When AgAsS2 in Cc is calculated with DFT-PBE, the calculated minimum direct band gap is 1.35 eV. In experiments on AgAsS2 (phase not stated), the smallest direct gap is 2.14 eV (293 K, photoconductivity spectral maximum).
We ran DFT-r2SCAN on K₃Si₃B₂O₁₀Br in #5 and found that its average volume per atom is 14.2 Å^3/atom.
When a two-dimensional crystal of In₂Ga₂SSe₃ in #8 (1-layer-thick film) is calculated with PBE+D3(BJ), the energy of cleavage is 0.30 J/m².
When KBiF₆ in #148 is calculated with DFT-r2SCAN, the volumetric mass density is 3.94 g/cc, the E_compound − E_competing phases is 18 meV atom⁻¹ and the cohesive energy is 3.42 eV/atom.
We ran DFT-r2SCAN on ThFe4As12 in Im-3 and found that its calculated bandgap is 0.79 eV.
We ran DFT-r2SCAN on BaCu₂S₂ in #62 and found that its total magnetic moment per atom is 0.00 μB/atom.
We ran DFT-PBEsol on W₂TeO₉ in #65 (uniaxially strained by -3.6% along [001]) and found that its calculated E_g^dir is 1.311 eV.
We ran GW (G₀W₀@LDA) on cubic BaF₂ (pressure: 4 GPa) and found that its calculated bandgap is 10.25 eV. When BaF2 (Fm-3m) at ambient pressure is measured, the band gap is 10.5 eV.
We ran DFT-PBEsol on L21 ZrPd₂Al and found that its electronic density of states near the Fermi level (within about 0.2 eV) is 0.671 states/eV per atom and its Fermi-surface average of v_F is 4.075 10⁵ m/s.
We ran DFT-PBEsol on SrMg2N2 in P-3m1 (remark: without LO-TO splitting) and found that its highest optical phonon frequency at Γ is 486 cm-1.
We ran r²SCAN+U on Li₃CrV₂O₆ in #12 and found that its total magnetic moment per atom is 0.00 μB/atom.
When wurtzite HgS is calculated with DFT-PBEsol (remark: without LO-TO splitting), the highest optical phonon frequency at Γ is 284 cm-1. Experimentally, HgS (P3121) has a highest zone-centre phonon of 342 cm⁻¹ (Raman and infrared spectroscopy).